PBEsol on HSE06 bands+SOC predicts that antifluorite diberyllium carbide (+0.8% (001) biaxial strain) has an electron mobility at 300 K (mean over directions) of 2143 cm²/(V s), an electron mobility at 300 K (in the strained plane, on average) of 2733 cm²/(V s), a hole mobility at 300 K (mean over directions) of 922.9 cm²/(V s), a hole mobility at 300 K (in the strained plane, on average) of 986.7 cm²/(V s) and a hole mobility at 300 K (normal to the strained plane) of 795.2 cm²/(V s).
PBEsol on HSE06 bands+SOC gives aluminium antimonide [F4̄3m, No. 216] (-3% (110) biaxial strain) an electron mobility at 300 K (mean over directions) of 266.8 cm²/(V s), an electron mobility at 300 K (in the strained plane, on average) of 97.48 cm²/(V s), an electron mobility at 300 K (normal to the strained plane) of 605.6 cm²/(V s), a hole mobility at 300 K (mean over directions) of 1245 cm²/(V s), a hole mobility at 300 K (in the strained plane, on average) of 1632 cm²/(V s) and a hole mobility at 300 K (normal to the strained plane) of 472.7 cm²/(V s). In the lab, unstrained AlSb (cubic, F-43m) shows an electron mobility of 200 cm²/(V s) (300 K) and a hole mobility of 420 cm²/(V s) (300 K).
PBEsol on HSE06 bands+SOC gives O3-NaRhO₂ [R3̄m, No. 166] (+2% (0001) biaxial strain) an electron mobility at 300 K (mean over directions) of 38.60 cm²/(V s), an electron mobility at 300 K (in the strained plane, on average) of 43.98 cm²/(V s) and an electron mobility at 300 K (normal to the strained plane) of 27.85 cm²/(V s).
PBEsol on HSE06 bands+SOC predicts that wurtzite aluminium nitride [P6₃mc, No. 186] has an electron mobility at 300 K (mean over directions) of 803.0 cm²/(V s), an electron mobility at 300 K (in the basal plane) of 926.2 cm²/(V s), an electron mobility at 300 K (along c) of 556.7 cm²/(V s), an electron mobility at 300 K (in the strained plane, on average) of 926.2 cm²/(V s), an electron mobility at 300 K (normal to the strained plane) of 556.7 cm²/(V s) and a hole mobility at 300 K (mean over directions) of 69.15 cm²/(V s). Experiment gives it an electron mobility of 426 cm²/(V s) and a hole mobility of 14 cm²/(V s) (298 K).
PBEsol on HSE06 bands+SOC gives ordered AlP₀.₅As₀.₅ [P4̄m2, No. 115] (-1% (001) biaxial strain) an electron mobility at 300 K (mean over directions) of 646.0 cm²/(V s), an electron mobility at 300 K (in the strained plane, on average) of 544.1 cm²/(V s), an electron mobility at 300 K (normal to the strained plane) of 849.8 cm²/(V s) and a hole mobility at 300 K (mean over directions) of 208.8 cm²/(V s).
PBEsol on HSE06 bands+SOC gives zinc-blende cadmium(II) telluride (+2.4% (001) biaxial strain) an electron mobility at 300 K (mean over directions) of 1279 cm²/(V s), an electron mobility at 300 K (in the strained plane, on average) of 1273 cm²/(V s), an electron mobility at 300 K (normal to the strained plane) of 1292 cm²/(V s), a hole mobility at 300 K (mean over directions) of 145.7 cm²/(V s), a hole mobility at 300 K (in the strained plane, on average) of 118.4 cm²/(V s) and a hole mobility at 300 K (normal to the strained plane) of 200.4 cm²/(V s). In experiments on unstrained CdTe (zinc blende, F-43m), the electron mobility is 1000 cm²/(V s) (approximate) and the hole mobility is 100 cm²/(V s) (approximate).
PBEsol on HSE06 bands+SOC gives CuAu-ordered Ga₀.₅Al₀.₅N (+1.6% (001) biaxial strain) an electron mobility at 300 K (mean over directions) of 1050 cm²/(V s), an electron mobility at 300 K (in the strained plane, on average) of 1134 cm²/(V s), a hole mobility at 300 K (mean over directions) of 36.20 cm²/(V s), a hole mobility at 300 K (in the strained plane, on average) of 35.30 cm²/(V s) and a hole mobility at 300 K (normal to the strained plane) of 38.01 cm²/(V s). Experiment gives Ga0.5Al0.5N (alloy, P63mc) an electron mobility of 33.6 cm²/(V s) (film, doped, 1.4e+18 carriers per cm³, 295 K, Hall mobility, van der Pauw Hall effect). Experiment gives Ga0.5Al0.5N (alloy, wurtzite, P63mc) a hole mobility of 2.7 cm²/(V s) (film, 2.2e+17 carriers per cm³, p-type, Mg-doped, on AlN/sapphire template).
PBEsol on HSE06 bands+SOC gives InAl2BN4 [P-42m] (-2% uniaxial strain along [001]) an electron mobility at 300 K (mean over directions) of 689.1 cm²/(V s), an electron mobility at 300 K (along the stress) of 472.3 cm²/(V s), an electron mobility at 300 K (across the stress, on average) of 797.5 cm²/(V s), a hole mobility at 300 K (mean over directions) of 208.5 cm²/(V s), a hole mobility at 300 K (along the stress) of 360.7 cm²/(V s) and a hole mobility at 300 K (across the stress, on average) of 132.4 cm²/(V s).
PBEsol on HSE06 bands+SOC gives ScInN2 [R-3m] (+1.8% shear strain between [0001] and [1-100]) an electron mobility at 300 K (mean over directions) of 124.8 cm²/(V s).
PBEsol on HSE06 bands+SOC predicts that MgZnSe2 [P3m1] has an electron mobility at 300 K (mean over directions) of 458.4 cm²/(V s), an electron mobility at 300 K (in the basal plane) of 482.1 cm²/(V s), an electron mobility at 300 K (along c) of 410.8 cm²/(V s), an electron mobility at 300 K (in the strained plane, on average) of 482.1 cm²/(V s), an electron mobility at 300 K (normal to the strained plane) of 410.8 cm²/(V s) and a hole mobility at 300 K (mean over directions) of 34.74 cm²/(V s).
PBEsol on HSE06 bands+SOC predicts that zinc-blende gallium monoarsenide [F4̄3m, No. 216] (-1.5% (001) biaxial strain) has an electron mobility at 300 K (mean over directions) of 8623 cm²/(V s), an electron mobility at 300 K (in the strained plane, on average) of 8746 cm²/(V s), an electron mobility at 300 K (normal to the strained plane) of 8378 cm²/(V s), a hole mobility at 300 K (mean over directions) of 712.2 cm²/(V s), a hole mobility at 300 K (in the strained plane, on average) of 823.8 cm²/(V s) and a hole mobility at 300 K (normal to the strained plane) of 489.1 cm²/(V s). Experimentally, unstrained GaAs (F-43m) has a hole mobility of 400 cm²/(V s) (low field). Experimentally, unstrained GaAs (cubic, F-43m) has an electron mobility of 8500 cm²/(V s) (300 K).
PBEsol on HSE06 bands+SOC predicts that rock-salt CaTe [Fm-3m] (at 1 GPa) has an electron mobility at 300 K (mean over directions) of 106.1 cm²/(V s) and a hole mobility at 300 K (mean over directions) of 89.54 cm²/(V s).
PBEsol on HSE06 bands+SOC predicts that HfSiC₂ [P3m1, No. 156] has an electron mobility at 300 K (mean over directions) of 571.4 cm²/(V s), an electron mobility at 300 K (in the basal plane) of 791.9 cm²/(V s), an electron mobility at 300 K (along c) of 130.3 cm²/(V s), an electron mobility at 300 K (in the strained plane, on average) of 791.9 cm²/(V s), an electron mobility at 300 K (normal to the strained plane) of 130.3 cm²/(V s) and a hole mobility at 300 K (mean over directions) of 28.87 cm²/(V s).
PBEsol on HSE06 bands+SOC gives ordered Mg₀.₅Zn₀.₅S₀.₅Se₀.₅ [P3m1, No. 156] (-0.5% (0001) biaxial strain) an electron mobility at 300 K (mean over directions) of 313.6 cm²/(V s), an electron mobility at 300 K (in the strained plane, on average) of 318.6 cm²/(V s), an electron mobility at 300 K (normal to the strained plane) of 303.8 cm²/(V s), a hole mobility at 300 K (mean over directions) of 23.48 cm²/(V s), a hole mobility at 300 K (in the strained plane, on average) of 32.48 cm²/(V s) and a hole mobility at 300 K (normal to the strained plane) of 5.468 cm²/(V s).
PBEsol on HSE06 bands+SOC predicts that zinc silicon nitride [R3̄m, No. 166] (+2% (112̄0) biaxial strain) (remark: doubtful) has an electron mobility at 300 K (mean over directions) of 113.8 cm²/(V s), an electron mobility at 300 K (in the strained plane, on average) of 113.8 cm²/(V s) and an electron mobility at 300 K (normal to the strained plane) of 113.8 cm²/(V s).
PBEsol on HSE06 bands+SOC predicts that 2H-stannic sulfide [P3̄m1, No. 164] (+1.5% (0001) biaxial strain) (remark: doubtful: the cell may not be fully relaxed) has an electron mobility at 300 K (mean over directions) of 68.59 cm²/(V s), an electron mobility at 300 K (in the strained plane, on average) of 71.97 cm²/(V s), an electron mobility at 300 K (normal to the strained plane) of 61.83 cm²/(V s), a hole mobility at 300 K (mean over directions) of 23.26 cm²/(V s), a hole mobility at 300 K (in the strained plane, on average) of 6.408 cm²/(V s) and a hole mobility at 300 K (normal to the strained plane) of 56.95 cm²/(V s). In the lab, SnS2 (P-3m1) shows an electron mobility of 18 cm²/(V s) (Hall mobility, n-type).
PBEsol on HSE06 bands+SOC predicts that BeZnSeTe [P3m1, No. 156] has an electron mobility at 300 K (mean over directions) of 792.8 cm²/(V s), an electron mobility at 300 K (in the basal plane) of 780.8 cm²/(V s), an electron mobility at 300 K (along c) of 816.8 cm²/(V s), an electron mobility at 300 K (in the strained plane, on average) of 780.8 cm²/(V s), an electron mobility at 300 K (normal to the strained plane) of 816.8 cm²/(V s) and a hole mobility at 300 K (mean over directions) of 215.7 cm²/(V s).
PBEsol on HSE06 bands+SOC predicts that B₂NP [P3m1, No. 156] (sheared by +1.8% between the [112̄0] and [11̄00] axes) (remark: doubtful) has an electron mobility at 300 K (mean over directions) of 457.6 cm²/(V s) and a hole mobility at 300 K (mean over directions) of 596.6 cm²/(V s).
PBEsol on HSE06 bands+SOC gives zinc-blende indium monophosphide [F4̄3m, No. 216] (+0.75% (111) biaxial strain) an electron mobility at 300 K (mean over directions) of 3896 cm²/(V s), an electron mobility at 300 K (in the strained plane, on average) of 3914 cm²/(V s), an electron mobility at 300 K (normal to the strained plane) of 3860 cm²/(V s), a hole mobility at 300 K (mean over directions) of 237.5 cm²/(V s), a hole mobility at 300 K (in the strained plane, on average) of 113.2 cm²/(V s) and a hole mobility at 300 K (normal to the strained plane) of 486.2 cm²/(V s). Experiment gives unstrained InP (F-43m) a hole mobility of 150 cm²/(V s) (low-field). Experiment gives unstrained InP (zincblende, F-43m) an electron mobility of 4500 cm²/(V s) (300 K).
PBEsol on HSE06 bands+SOC gives InAlO₃ [R3m, No. 160] (+1.2% (0001) biaxial strain) an electron mobility at 300 K (mean over directions) of 305.5 cm²/(V s), an electron mobility at 300 K (in the strained plane, on average) of 324.2 cm²/(V s) and an electron mobility at 300 K (normal to the strained plane) of 268.0 cm²/(V s).
PBEsol on HSE06 bands+SOC predicts that wurtzite ZnS [P63mc] has an electron mobility at 300 K (mean over directions) of 455.8 cm²/(V s), an electron mobility at 300 K (in the basal plane) of 449.5 cm²/(V s), an electron mobility at 300 K (along c) of 468.2 cm²/(V s), a hole mobility at 300 K (mean over directions) of 41.00 cm²/(V s), a hole mobility at 300 K (in the basal plane) of 46.17 cm²/(V s) and a hole mobility at 300 K (along c) of 30.66 cm²/(V s). Experimentally, ZnS (phase not stated) has an electron mobility of 165 cm²/(V s) (300 K, undoped), a hole mobility of 10 cm²/(V s) (300 K, high-purity) and a hole mobility of 10 cm²/(V s) (single crystal, 300 K). Experimentally, ZnS (wurtzite, P63mc) has an electron mobility of 165 cm²/(V s) (along c, drift mobility). Experimentally, ZnS (α, wurtzite, P63mc) has an electron mobility of 165 cm²/(V s) (in the basal plane).
PBEsol on HSE06 bands+SOC gives beta-beryllium monoxide (sheared by +1.5% between the [100] and [001] axes) an electron mobility at 300 K (mean over directions) of 443.6 cm²/(V s).
PBEsol on HSE06 bands+SOC gives Sc₂InN₃ [Immm, No. 71] an electron mobility at 300 K (mean over directions) of 339.6 cm²/(V s) and a hole mobility at 300 K (mean over directions) of 180.8 cm²/(V s).
PBEsol on HSE06 bands+SOC predicts that GaBP₂ [R3m, No. 160] (uniaxially strained by +4.5% along [112̄0]) has an electron mobility at 300 K (mean over directions) of 224.1 cm²/(V s), an electron mobility at 300 K (along the stress) of 415.4 cm²/(V s), an electron mobility at 300 K (across the stress, on average) of 128.4 cm²/(V s), a hole mobility at 300 K (mean over directions) of 585.5 cm²/(V s), a hole mobility at 300 K (along the stress) of 411.7 cm²/(V s) and a hole mobility at 300 K (across the stress, on average) of 672.5 cm²/(V s).
PBEsol on HSE06 bands+SOC predicts that cubic aluminum monophosphide (+1% (001) biaxial strain) has an electron mobility at 300 K (mean over directions) of 619.2 cm²/(V s), an electron mobility at 300 K (in the strained plane, on average) of 778.9 cm²/(V s), an electron mobility at 300 K (normal to the strained plane) of 299.9 cm²/(V s), a hole mobility at 300 K (mean over directions) of 150.1 cm²/(V s), a hole mobility at 300 K (in the strained plane, on average) of 139.8 cm²/(V s) and a hole mobility at 300 K (normal to the strained plane) of 170.9 cm²/(V s). In experiments on unstrained AlP (zincblende, F-43m), the electron mobility is 80 cm²/(V s) (300 K, high-purity).
PBEsol on HSE06 bands+SOC gives Y₂AlN₃ [P3̄m1, No. 164] an electron mobility at 300 K (mean over directions) of 454.8 cm²/(V s), an electron mobility at 300 K (in the basal plane) of 457.2 cm²/(V s), an electron mobility at 300 K (along c) of 449.9 cm²/(V s), a hole mobility at 300 K (mean over directions) of 246.8 cm²/(V s), a hole mobility at 300 K (in the basal plane) of 167.2 cm²/(V s) and a hole mobility at 300 K (along c) of 406.0 cm²/(V s).
PBEsol on HSE06 bands+SOC predicts that zinc-blende beryllium selenide (under 10 GPa pressure) has an electron mobility at 300 K (mean over directions) of 1019 cm²/(V s) and a hole mobility at 300 K (mean over directions) of 492.6 cm²/(V s).
PBEsol on HSE06 bands+SOC gives CuAu-ordered Ga₀.₅Al₀.₅As [P4̄m2, No. 115] an electron mobility at 300 K (mean over directions) of 1361 cm²/(V s), an electron mobility at 300 K (in the basal plane) of 1313 cm²/(V s), an electron mobility at 300 K (along c) of 1455 cm²/(V s), an electron mobility at 300 K (along the stress) of 1455 cm²/(V s), an electron mobility at 300 K (across the stress, on average) of 1313 cm²/(V s) and a hole mobility at 300 K (mean over directions) of 223.9 cm²/(V s).
PBEsol on HSE06 bands+SOC predicts that ordered Mg₀.₅Zn₀.₅O [R3̄m, No. 166] has an electron mobility at 300 K (mean over directions) of 234.2 cm²/(V s), an electron mobility at 300 K (in the basal plane) of 222.5 cm²/(V s), an electron mobility at 300 K (along c) of 257.6 cm²/(V s), an electron mobility at 300 K (along the stress) of 222.5 cm²/(V s) and an electron mobility at 300 K (across the stress, on average) of 240.1 cm²/(V s).
PBEsol on HSE06 bands+SOC predicts that MgZn₂O₃ [P3m1, No. 156] (uniaxially strained by +1.5% along [0001]) has an electron mobility at 300 K (mean over directions) of 211.3 cm²/(V s), an electron mobility at 300 K (along the stress) of 223.5 cm²/(V s) and an electron mobility at 300 K (across the stress, on average) of 205.2 cm²/(V s).
PBEsol on HSE06 bands+SOC gives ScAlN2 [R3m] (-0.5% uniaxial strain along [1-100]) an electron mobility at 300 K (mean over directions) of 33.81 cm²/(V s), an electron mobility at 300 K (along the stress) of 26.90 cm²/(V s) and an electron mobility at 300 K (across the stress, on average) of 37.27 cm²/(V s).
PBEsol on HSE06 bands+SOC predicts that B1 strontium monosulfide (under 6 GPa pressure) has an electron mobility at 300 K (mean over directions) of 82.97 cm²/(V s) and a hole mobility at 300 K (mean over directions) of 33.20 cm²/(V s).